crystal & space group & system & functional & result & measured \\
\hline
monazite-type CaSeO₄ & - & - & HSE06 & calculated lowest direct bandgap 5.89 eV & - \\
SrY₂Te₄ & P2/m & - & HSE06 & calculated lowest direct bandgap 1.33 eV & - \\
Li₂BaSrP₂ & Pnnm & - & HSE06 & calculated lowest direct bandgap 1.88 eV; calculated band gap with SOC 1.84 eV; density 3.50 g/cc; decomposition energy (negative if stable) 11 meV per atom & - \\
Ag₂WO₄ & Pnn2 & with r2SCAN cell and atomic positions & TASK & calculated lowest direct bandgap 2.42 eV & optical gap 3.22 eV (at an unstated temperature, on a commercial sample) \\
Cs3Bi2PuTe6 & C2/m & - & HSE06 & calculated lowest direct bandgap 2.23 eV & - \\
TlGaI₄ & P2₁/c & - & HSE06 & calculated lowest direct bandgap 3.46 eV; calculated band gap with SOC 3.17 eV; calculated min. direct gap (incl. SOC) 3.27 eV & - \\
monoclinic Cu₂SiS₃ & - & - & HSE06 & calculated lowest direct bandgap 2.52 eV; density 3.90 g/cc; decomposition energy (negative if stable) -28 meV per atom & band gap 2.56 eV (powder), density 3.63 g/cm³ (low-temperature) \\
KLiPuCl₅ & C2/c & - & r2SCAN+rVV10 & calculated lowest direct bandgap 1.07 eV; calculated band gap with SOC 0.94 eV & - \\
PaAt₄ & C2/m & - & r2SCAN+rVV10 & calculated lowest direct bandgap 0.81 eV; calculated band gap with SOC 0.60 eV & - \\
LiAg2IBr6 & P1 & - & HSE06 & calculated lowest direct bandgap 1.43 eV; calculated band gap with SOC 1.32 eV; calculated min. direct gap (incl. SOC) 1.32 eV & - \\
Na₄Cu₂S₃ & I4₁/a & - & r2SCAN & calculated lowest direct bandgap 2.50 eV & - \\
KInGe2O6 & C2/c & - & HSE06 & calculated lowest direct bandgap 4.46 eV; calculated band gap with SOC 4.36 eV & - \\
C₁₂H₂₂Co₅O₁₄ & P1̄ & - & HSE06 & calculated lowest direct bandgap 4.66 eV & - \\
C₁₀H₉ClN₂O₄ & P2₁ & - & HSE06 & calculated lowest direct bandgap 3.25 eV; calculated band gap with SOC 3.24 eV & - \\
NaMnScF₆ & P4₂nm & - & HSE06 & calculated lowest direct bandgap 6.02 eV & - \\
K₂CrO₃ & C2/c & - & HSE06 & calculated lowest direct bandgap 3.53 eV & - \\
Pb3CrO6 & Cmc21 & - & HSE06 & calculated lowest direct bandgap 2.40 eV; calculated band gap with SOC 2.38 eV & - \\
Li₃PaV₂Te₆ & C2/m & - & r2SCAN+rVV10 & calculated lowest direct bandgap 0.97 eV; calculated band gap with SOC 0.81 eV & - \\
Cd(HF₂)₂ & Fddd & - & r2SCAN & calculated lowest direct bandgap 5.71 eV & - \\
Ba₂MoO₅ & I4mm & - & HSE06 & calculated lowest direct bandgap 4.58 eV; calculated band gap with SOC 4.49 eV & - \\
TlAcO₃ & P2₁/m & - & HSE06 & calculated lowest direct bandgap 2.74 eV & - \\
LiZnP & F4̄3m & - & HSEsol & calculated lowest direct bandgap 2.57 eV & - \\
NaTl₂ScCl₆ & P2₁/c & - & HSE06 & calculated lowest direct bandgap 4.81 eV; calculated band gap with SOC 4.63 eV; calculated min. direct gap (incl. SOC) 4.75 eV & - \\
K₂BaCaCl₆ & P2₁/c & - & HSE06 & calculated lowest direct bandgap 6.79 eV; calculated band gap with SOC 6.77 eV & - \\